compound  symmetry  case  theory  remark  result  experiment
Ti2Rh2SbAs  Pm  As vacancy, site 1b at 0.62 0.5 0.37  DFT-HSE06  further charges may be stable  transition level above valence band (-2/-3) 1.28 eV; transition level below conduction band (-2/-3) 0.22 eV  -
BeS  P4₂/mnm, No. 136  -  B1WC  -  volume 15 Å³ per atom  -
ReRbCsS₄  P2₁/m, No. 11  -  r2SCAN+rVV10  -  site moments (Re) 0.45 μB  -
Ba2Zn2F9  Pnma  neutral Zn vacancy, site 4c at 0.08 0.25 0.74, Zn-rich  DFT-r2SCAN  -  unrelaxed formation energy 9.75 eV; change of net moment 0.0 μB  -
NiCo2S4  Fd-3m  -  DFT-r2SCAN  -  volume 14 Å³ per atom  -
MgF2  Pbcn  electrons  HSE06 + spin-orbit coupling  -  highest power factor over relaxation time (300 K) 3.1 ×10¹⁰ W/(m K² s); highest power factor over relaxation time (600 K) 8.5 ×10¹⁰ W/(m K² s); highest power factor over relaxation time (900 K) 16 ×10¹⁰ W/(m K² s)  -
Ge₃Sb₂S₆  R3m, No. 160  -  rVV10  -  density of states within about 0.4 eV of the Fermi level 0.200 states/eV per atom; shear modulus (Hill average) 16.21 GPa; Young's modulus (Hill average) 41.84 GPa; elastic constant C11 65.54 GPa; elastic constant C12 27.39 GPa; elastic constant C13 22.42 GPa  -
pyrochlore Sn₂La₂O₇  -  -  DFT-r2SCAN  -  electron effective mass 0.37 electron masses  -
BaAs2O6  C2/c  -  DFT-r2SCAN  -  shear modulus 36.4 GPa; Young's modulus 93.0 GPa; Poisson ratio 0.28; density 4.96 g/cm³; hydrostatic bulk modulus 65.9 GPa; universal anisotropy index 0.62  -
orthorhombic perovskite InBiO₃  Pna2₁, No. 33  vanadium-on-indium substitution  DFT-HSE06  -  transition level above valence band (+2/+1) 1.40 eV; transition level below conduction band (+2/+1) 2.78 eV; transition level above valence band (+1/0) 2.14 eV; transition level below conduction band (+1/0) 2.04 eV; transition level above valence band (0/-1) 3.09 eV; transition level below conduction band (0/-1) 1.09 eV  -
CrMgSi₂O₆  C2/c, No. 15  -  r2SCAN+U  -  electron mass (along b) 4.0 m_e; electron mass (at 9° from a) 4.1 m_e; electron mass (at 9° from the normal to the ab plane) 12 m_e  -
InGa3N4  R3m  -  DFT-HSE06  -  calculated band gap 1.8 eV  In0.25Ga0.75N (alloy, wurtzite, P63mc): band gap = 2.71 eV (film, spectroscopic ellipsometry)
Al₅Mg  P1, No. 1  -  DFT-r2SCAN  -  reflectance (450 nm) 92 %; reflectance (550 nm) 92 %; reflectance (633 nm) 92 %; reflectance (650 nm) 92 %  -
Bi4Ti3O12  Cc  -  DFT-r2SCAN  -  electrons per atom (filled shells, O 2p) 4.9; band centre from the valence band top (filled shells, O 2p) -2.58 eV  -
NbCuF₆  Fm-3m, No. 225  free holes  r2SCAN + spin-orbit coupling  The undoped crystal's own electrons and holes change the coefficient by 10 μV/K or more up to 10¹⁹ per cm³ at 600 K and up to 10²⁰ at 900 K, and the second set's often at heavier doping and lower temperature too. Those values hang on the gap, and on giving electrons and holes the same relaxation time. r2SCAN usually makes a gap too narrow. HSE06 gives these bands a gap of 1.89 eV  Seebeck coefficient at 900 K (doping 1e+18 per cm³) 300 μV/K; Seebeck coefficient at 900 K (doping 1e+19 per cm³) 305 μV/K; Seebeck coefficient at 900 K (doping 1e+20 per cm³) 336 μV/K; Seebeck coefficient at 900 K (doping 1e+21 per cm³) 282 μV/K  -
a-Ni₅₂Ir₃₉Ta₉  -  -  DFT-r2SCAN  a learned potential made the glass; some cells are partly ordered; this method failed its lab check  total thermal conductivity (100 K) 2.85 W/(m K); total thermal conductivity (150 K) 4.12 W/(m K); total thermal conductivity (200 K) 5.37 W/(m K); total thermal conductivity (250 K) 6.61 W/(m K); total thermal conductivity (400 K) 10.4 W/(m K); total thermal conductivity (500 K) 12.9 W/(m K)  -